| Formula | Space group | System | expt. | Theory | Remark | Result |
|---|---|---|---|---|---|---|
| La2MgPd3Ga4 | P-4m2 | - | - | r2SCAN meta-GGA | - | absorption of a small sphere in water (400 to 700 nm) 26 μm²/μm³; absorption of a small sphere in water (700 to 1350 nm) 5.2 μm²/μm³ |
| TaOIBrCl | C2/m | - | - | r2SCAN+rVV10 | - | mean electron mass 3.40 m_e |
| Ba<sub>2</sub>LaTi<sub>3</sub>O<sub>9</sub> | P2/m | Nb-for-Ti substitution (site 2 of 2), 1 in 6 | - | PBEsol+DMFT | - | largest lasting moment of a d shell in the paramagnet 0.440 μB; largest instantaneous moment of a d shell 1.539 μB |
| PdNi2Al | P4/mmm | -0.5% uniaxial strain along [001] | - | DFT-LDA | - | net moment 0.1 μB/atom |
| Ca6GeSi2 | Immm | - | - | r2SCAN meta-GGA | - | volume 28 Å³/atom |
| MoSb4O12 | I4/mmm | - | - | r2SCAN+U | - | electron density of states mass 0.47 m_e; effective density of conduction states at 300 K 8e+18 per cm³; distance to the next conduction band of its spin 0.83 eV; hole mass 4.3 m_e; hole density of states mass 8.2 m_e; effective density of valence states at 300 K 5.9e+20 per cm³ |
| MgIn<sub>2</sub>Te<sub>2</sub>Se<sub>2</sub> | C2 | CB electrons | - | HSE06 + spin-orbit coupling | - | highest power factor over relaxation time (with a coefficient of at least 100 microvolt per K, 300 K) 1.7 ×10¹⁰ W/(m K² s); highest power factor over relaxation time (with a coefficient of at least 100 microvolt per K, 600 K) 5.0 ×10¹⁰ W/(m K² s); highest power factor over relaxation time (with a coefficient of at least 100 microvolt per K, 900 K) 21 ×10¹⁰ W/(m K² s) |
| Rh<sub>3</sub>AgIn<sub>4</sub> | R-3m | - | - | r2SCAN meta-GGA | - | reflectance (450 nm) 37 %; reflectance (550 nm) 42 %; reflectance (633 nm) 49 %; reflectance (650 nm) 50 % |
| CrTeS | F-43m | at 600 K | - | r2SCAN meta-GGA | metallic, and in good metals electrons carry most of the heat; the lattice part leaves out scattering by electrons, so may be too high | lattice thermal conductivity 0.80 W/(m K); isotopically pure lattice thermal conductivity 0.80 W/(m K); lattice thermal conductivity in 100 nm grains 0.71 W/(m K); lattice thermal diffusivity 0.45 mm²/s; isochoric heat capacity 1.79 MJ/(m³ K); heat capacity weighted anharmonic linewidth percent of frequency 6.8 |
| lanthanum(III) selenide (La<sub>2</sub>Se<sub>3</sub>) | P2<sub>1</sub>/m | - | - | r2SCAN+rVV10 | - | volume 32 Å³/atom |
| Cs<sub>3</sub>La(N<sub>3</sub>)<sub>6</sub> | P-1 | (001) slab, N-terminated, with N and CsN beneath, from the bulk band edges | - | HSE06 hybrid DFT | - | surface electron affinity 0.7 eV |
| TiZr<sub>4</sub> | I4/m | - | - | HSE06 hybrid DFT | - | lowest optical phonon at the zone centre (negative if imaginary) 82.98 cm⁻¹ |
| KPrTe<sub>2</sub> | R-3m | CB electrons | - | r2SCAN + spin-orbit coupling | - | Seebeck coefficient at 600 K (doping 1e+18 per cm³) -619 μV/K; Seebeck coefficient at 600 K (doping 1e+19 per cm³) -422 μV/K; Seebeck coefficient at 600 K (doping 1e+20 per cm³) -230 μV/K; Seebeck coefficient at 600 K (doping 1e+21 per cm³) -83 μV/K |
| ErMn<sub>2</sub>Ge<sub>2</sub> | I4/mmm | - | - | r2SCAN meta-GGA | - | volume 18 Å³/atom |
| Nb<sub>2</sub>Te<sub>6</sub>I | P2<sub>1</sub>/c | - | - | r2SCAN+rVV10 shifted to the HSE06 gap | - | refractive index at 589 nm (at 36° from a) 3.71; refractive index at 589 nm (along b) 4.11; refractive index at 589 nm (at 14° from c) 4.26 |
| strontium molybdate (SrMoO<sub>4</sub>) | P4/nbm | - | - | r2SCAN meta-GGA | - | calculated band gap 3.6 eV |
| AgMg<sub>5</sub> | I4/mcm | - | - | HSEsol | - | density of states within about 0.4 eV of the Fermi level 0.326 states/eV per atom |
| SrMg<sub>6</sub>Ga<sub>2</sub> | P4/mmm | neutral Mg vacancy (site 3 of 3), 36-atom cell | - | r2SCAN meta-GGA | - | density of states within about 0.4 eV of the Fermi level 0.394 states/eV per atom |
| HgMnS<sub>2</sub> | I-42d | - | - | r2SCAN meta-GGA | - | bulk modulus 59 GPa |
| tetragonal scheelite bismuth vanadate | - | -1.5% biaxial strain in the (110) plane | unstrained BiVO4 (Pbcn): volume 13.51 Å³/atom (diffraction) | DFT (PBEsol) | - | volume 12 Å³/atom |
| PaUO<sub>4</sub> | I4<sub>1</sub>/amd | - | - | r2SCAN+U | - | mean electron mass 2.70 m_e |
| Be<sub>2</sub>HgZnTeSe<sub>3</sub> | Cm | +0.8% biaxial strain in the (001) plane | - | DFT (PBEsol) | - | mean electron mass 0.10 m_e |
| Pr3RuCl3 | Pnma | - | - | r2SCAN+rVV10 | - | field gradient Vzz (Ru) -20.3 ×10²¹ V/m²; field gradient's asymmetry (Ru) 0.10; quadrupole coupling size (Ru) 226 MHz; highest NQR line (Ru) 67.7 MHz |
| Mg<sub>2</sub>HfIn<sub>3</sub> | Cmmm | - | - | r2SCAN meta-GGA | - | nearest neighbours (Hf–In) 3.09 Å; nearest neighbours (Mg–In) 3.09 Å |